DFT results

## monoclinic Zn₂(PO₄)F in C2/c
hybrid DFT (HSE06) results
theoretical least direct gap: 5.75 eV
theoretical band gap with spin-orbit coupling: 5.49 eV

## cubic Hg₃Po₂Br₂ in I2₁3
r²SCAN+rVV10 results
theoretical least direct gap: 1.81 eV
theoretical band gap with spin-orbit coupling: 1.25 eV

## tetragonal K₂HgGeTe₄ in I4̄2m
hybrid DFT (HSE06) results
theoretical least direct gap: 1.06 eV
theoretical band gap with spin-orbit coupling: 0.75 eV
theoretical least direct gap with spin-orbit coupling: 1.02 eV

## orthorhombic RaCeAgSe₃ in Cmcm
r²SCAN+rVV10 results
theoretical least direct gap: 0.89 eV
theoretical band gap with spin-orbit coupling: 0.85 eV

## hexagonal BaMnO₃ in P6₃mc, r2SCAN+U relaxed structure
r²SCAN0 results
theoretical least direct gap: 4.92 eV

## monoclinic SbAs₃O₆ in P2₁
hybrid DFT (HSE06) results
theoretical least direct gap: 5.20 eV
theoretical band gap with spin-orbit coupling: 4.90 eV
density: 3.85 g/cm³
energy above competing phases: 15 meV/atom

## cubic Tl₃TaS₄ in I4̄3m
hybrid DFT (HSE06) results
theoretical least direct gap: 3.37 eV
theoretical band gap with spin-orbit coupling: 2.74 eV
measured: optical gap 2.6 eV (optical transmittance edge), band gap 2.7 eV (optical absorption edge)

## triclinic BaLaMnNbO₆ in P1
hybrid DFT (HSE06) results
theoretical least direct gap: 3.53 eV

## trigonal Sc₂MoO₆ in P321
r²SCAN+U results
theoretical least direct gap: 2.88 eV

## trigonal Cs₃CaSn₂F₉ in P3̄m1
hybrid DFT (HSE06) results
theoretical least direct gap: 4.32 eV
theoretical band gap with spin-orbit coupling: 3.86 eV
theoretical least direct gap with spin-orbit coupling: 4.04 eV

## orthorhombic NaCe(CO₃)₂ in Pmc2₁
hybrid DFT (HSE06) results
theoretical least direct gap: 4.68 eV

## triclinic C₁₅H₁₂MoN₂O₆ in P1̄
r²SCAN+rVV10 results
theoretical least direct gap: 1.34 eV

## tetragonal K₂Mg₂BiSb in P4mm
hybrid DFT (HSE06) results
theoretical least direct gap: 1.52 eV
theoretical band gap with spin-orbit coupling: 1.07 eV
theoretical least direct gap with spin-orbit coupling: 1.07 eV

## monoclinic KYP₂O₆ in C2/c
DFT (r2SCAN) results
theoretical least direct gap: 5.37 eV

## MgTi4(PO4)6 in R-3
hybrid DFT (HSE06) results
theoretical least direct gap: 4.35 eV
theoretical band gap with spin-orbit coupling: 4.35 eV

## monoclinic Ca₆As₂PCl₃ in C2/m
hybrid DFT (HSE06) results
theoretical least direct gap: 2.27 eV
theoretical band gap with spin-orbit coupling: 2.05 eV

## monoclinic K₂Hg₃F₈ in C2/m
hybrid DFT (HSE06) results
theoretical least direct gap: 3.85 eV
theoretical band gap with spin-orbit coupling: 3.66 eV
theoretical least direct gap with spin-orbit coupling: 3.73 eV

## monoclinic Zn₂P₂S₆ in C2/m, geometry optimized at the r²SCAN+rVV10 level
B3LYP results
remark: it relaxed far from the starting structure
theoretical least direct gap: 3.92 eV

## CaMgNiF6 in P-31c
hybrid DFT (HSE06) results
theoretical least direct gap: 6.65 eV

## PbSb2O6-type CaSb₂O₆ in P3̄1m
hybrid DFT (HSE06) results
theoretical least direct gap: 5.10 eV

## β-NaMnO₂
hybrid DFT (HSE06) results
theoretical least direct gap: 3.50 eV

## cubic CsSrCl3 in Pm-3m
hybrid DFT (HSE06) results
theoretical least direct gap: 6.60 eV

## monoclinic HfTi₂O₅ in P2₁/c
hybrid DFT (HSE06) results
theoretical least direct gap: 1.30 eV
density: 6.83 g/cm³

## trigonal CaSi₁₀N₁₄ in P3m1
hybrid DFT (HSE06) results
theoretical least direct gap: 1.64 eV